tetragonal CuCaSeF (space group P4/nmm, #129) by DFT (r2SCAN) → molar heat capacity at constant volume at 50 K 29.6 J/(mol K), molar heat capacity at constant volume at 100 K 61.6 J/(mol K), molar heat capacity at constant volume at 200 K 86.0 J/(mol K), molar heat capacity at constant volume at 298 K 93.2 J/(mol K), molar heat capacity at constant volume at 600 K 98.0 J/(mol K), molar heat capacity at constant volume at 1000 K 99.2 J/(mol K)
Pb2CdI6 (space group P-31m) by r2SCAN+rVV10 → molar heat capacity at constant volume at 50 K 160.2 J/(mol K), molar heat capacity at constant volume at 100 K 204.3 J/(mol K), molar heat capacity at constant volume at 200 K 218.7 J/(mol K), molar heat capacity at constant volume at 298 K 222.3 J/(mol K), molar heat capacity at constant volume at 600 K 224.1 J/(mol K), molar heat capacity at constant volume at 1000 K 224.1 J/(mol K)
rhombohedral In₂S₃ (space group R3̄c, #167) by DFT (r2SCAN) → molar heat capacity at constant volume at 50 K 33.5 J/(mol K), molar heat capacity at constant volume at 100 K 71.5 J/(mol K), molar heat capacity at constant volume at 200 K 105.0 J/(mol K), molar heat capacity at constant volume at 298 K 115.0 J/(mol K), molar heat capacity at constant volume at 600 K 122.0 J/(mol K), molar heat capacity at constant volume at 1000 K 124.0 J/(mol K) [measured: In2S3 (tetragonal, I41/amd): heat capacity 114.6 J/(mol K) (powder, 298.15 K, Tian-Calvet and relaxation calorimetry)]
rhombohedral ZrBiCa₂O₆ (space group R3, #146) by DFT (r2SCAN) → molar heat capacity at constant volume at 50 K 30 J/(mol K), molar heat capacity at constant volume at 100 K 91 J/(mol K), molar heat capacity at constant volume at 200 K 173 J/(mol K), molar heat capacity at constant volume at 298 K 208 J/(mol K), molar heat capacity at constant volume at 600 K 238 J/(mol K), molar heat capacity at constant volume at 1000 K 245 J/(mol K)
tetragonal CuAs₂O₄ (space group P4₂/mbc, #135) by DFT (r2SCAN) → molar heat capacity at constant volume at 50 K 32.2 J/(mol K), molar heat capacity at constant volume at 100 K 64.4 J/(mol K), molar heat capacity at constant volume at 200 K 109.2 J/(mol K), molar heat capacity at constant volume at 298 K 135.1 J/(mol K), molar heat capacity at constant volume at 600 K 162.4 J/(mol K), molar heat capacity at constant volume at 1000 K 170.1 J/(mol K)
orthorhombic Dy₂SrS₄ (space group Pnma, #62) by DFT (r2SCAN) → molar heat capacity at constant volume at 50 K 50.4 J/(mol K), molar heat capacity at constant volume at 100 K 106.4 J/(mol K), molar heat capacity at constant volume at 200 K 150.5 J/(mol K), molar heat capacity at constant volume at 298 K 163.1 J/(mol K), molar heat capacity at constant volume at 600 K 171.5 J/(mol K), molar heat capacity at constant volume at 1000 K 173.6 J/(mol K)
orthorhombic SnMgSr (space group Pnma, #62) by DFT (r2SCAN) → molar heat capacity at constant volume at 50 K 30.9 J/(mol K), molar heat capacity at constant volume at 100 K 55.5 J/(mol K), molar heat capacity at constant volume at 200 K 68.7 J/(mol K), molar heat capacity at constant volume at 298 K 72.0 J/(mol K), molar heat capacity at constant volume at 600 K 74.1 J/(mol K), molar heat capacity at constant volume at 1000 K 74.7 J/(mol K)
tetragonal AlGaZnTe₄ (space group I4̄, #82) by r2SCAN+rVV10 → molar heat capacity at constant volume at 50 K 72.1 J/(mol K), molar heat capacity at constant volume at 100 K 121.8 J/(mol K), molar heat capacity at constant volume at 200 K 156.1 J/(mol K), molar heat capacity at constant volume at 298 K 165.9 J/(mol K), molar heat capacity at constant volume at 600 K 172.2 J/(mol K), molar heat capacity at constant volume at 1000 K 173.6 J/(mol K)